monoclinic Lu$_6$Ge$_4$O$_{17}$ (P2/c) by DFT (r2SCAN) → modulus of rigidity 51.0 GPa, modulus of elasticity 134 GPa, Poisson's ratio σ 0.32, mass per unit volume 7.31 g/cm^3, bulk modulus (K) 121 GPa, A$_U$ 0.96
scheelite hafnium germanate by DFT (LDA) → bulk modulus B 250 GPa; vs measured: bulk modulus 242 GPa (high-pressure angle-dispersive powder X-ray diffraction)
monoclinic ZrHfMg$_2$N$_4$ (P2/m), at 300 K by DFT (r2SCAN) → phonon thermal conductivity in the a direction inside one 100 nm grain 5.0 W/(m K), b-axis lattice thermal conductivity of a single 100 nm grain 10 W/(m K), lattice thermal conductivity κ$_L$ of an individual 100 nm crystallite along the c axis 8.0 W/(m K)
tetragonal Ga$_2$AgPdSr (P4/nmm) by DFT (r2SCAN) → unscreened intraband plasma energy 5.46 eV, minimum unscreened plasma energy over polarizations 3.96 eV, lowest bulk plasmon energy 11.73 eV, localised surface plasmon Q factor (−ε$_1$/ε$_2$) for 633 nm light 1.4, solar absorptance α$_s$ (opaque) 27 %, daylight transmission at 10 nm thickness 39 %
tetragonal AgMnZr$_2$ (P4/mmm) by DFT (r2SCAN) → σ$_{abs}$/V for a small spherical nanoparticle in water at λ = 400–700 nm 18 μm²/μm³, σ$_{abs}$/V for a small spherical nanoparticle in water at λ = 700–1350 nm 5.2 μm²/μm³
tetragonal MnK$_2$Cl$_4$Br$_2$ (I4/mmm), (1 0 1)-oriented surface, 22.6 Å film by DFT (r2SCAN) → CBM depth below vacuum 5.8 eV
Y5Mo2O12 (P21/m) by r2SCAN+U → energy above the convex hull 0.0 meV per atom, mass per unit volume 5.46 g/cm^3
tetragonal GdLiOS (P4/nmm) by DFT (r2SCAN) → S 3p electron count per atom (filled states) 5.1, centre of gravity of the occupied S 3p states with respect to the top of the valence band -1.34 eV
monoclinic Pt$_2$PdMnO$_6$ (P2/m) by r2SCAN+U → mean atomic volume 11 Å^3/atom
orthorhombic RuFeSc (Imma) by DFT (r2SCAN) → interband imaginary permittivity ε″ at 0.5 eV 56, interband imaginary permittivity ε″ at 0.75 eV 53, interband imaginary permittivity ε″ at 1 eV 51, interband imaginary permittivity ε″ at 1.25 eV 45, interband imaginary permittivity ε″ at 1.5 eV 36, interband imaginary permittivity ε″ at 2 eV 25
monoclinic Hg$_2$Ge$_2$AsP$_3$ (C2) by the Bethe-Salpeter equation for an X-ray absorption spectrum (on r2SCAN's bands) (remark: at one of P's 2 sites) → P K-edge XANES first-peak cross section (BSE) 0.35 Mb
monoclinic CaC$_8$O$_4$F$_4$·4H$_2$O (P2$_1$/m) by r2SCAN+rVV10 → mean atomic volume 9 Å^3/atom
hexagonal platinum(IV) oxide (PtO$_2$) (P6$_3$mc), interstitial copper atom, in equilibrium with the phases into which the crystal would decompose by r2SCAN+rVV10 with HSE06 band edges (remark: further charges may be stable) → charge-state +1 formation energy (E$_F$ at the VB maximum) 1.34 eV, charge-state 0 formation energy (E$_F$ at the VB maximum) 3.75 eV
trigonal Mg$_2$CaK$_3$H$_9$ (P$\bar{3}$m1) by DFT (r2SCAN) → electron band mass 0.59 m_0
MgZn3Te4 (I-42m) by r2SCAN+rVV10 → ab-plane hole mass 0.59 m_0, hole effective mass along c 0.59 m_0
monoclinic TaZr$_5$C$_6$ (C2/m) by DFT (r2SCAN) → bulk modulus B 248 GPa